Computed values

Calculations on cubic LiI (ε<sub>biax</sub> = +0.75% in the (001) plane) with DFT-LDA yield a volume of 24.9 Å³ per atom. Measurements on unstrained LiI (Fm-3m) find a volume of 27.00 Å³/atom (diffraction).
Calculations on B<sub>2</sub>AsSb [P-4m2, no. 115] (+3% biaxial (100) strain at constant perpendicular cell length) with GGA-PBEsol yield a calculated smallest direct gap of 0.624 eV.
Calculations on AgCdF4 (silver cadmium fluoride) [P21/c, monoclinic] with r²SCAN yield a density of 5.45 g/cm³, an energy above competing phases of 48 meV/atom and a cohesive energy of 3.11 eV/atom.
With r²SCAN, we obtain for K7Li4Ca4Ag4 [I4/mmm] a density of 1.90 g/cm³, an energy above competing phases of 32 meV/atom, a cohesive energy of 1.79 eV/atom and a states at Fermi level of 0.60 per eV per atom.
Calculations on zinc-blende BeO with r²SCAN yield a density of 3.04 g/cm³ and a cohesive energy of 6.29 eV/atom. In experiments on BeO (P63mc), the density is 3 g/cm³ (fiber) and the cohesive energy is 6.12 eV per atom (heats of formation).
Calculations on B2 IrGa with r²SCAN yield a formation energy of -0.44 eV per atom. When it is measured, the formation enthalpy is -86.6 kJ/mol (by direct synthesis calorimetry).
Calculations on LaOs<sub>4</sub>B<sub>4</sub> [P4<sub>2</sub>/n, no. 86] with r²SCAN yield a density of 13.47 g/cm³, an energy above competing phases of -32 meV/atom, a cohesive energy of 7.23 eV/atom and a states at Fermi level of 0.68 per eV per atom.
With r²SCAN, we obtain for LiIr [P-6m2, no. 187] a density of 12.48 g/cm³, a cohesive energy of 4.61 eV/atom and a states at Fermi level of 0.54 per eV per atom.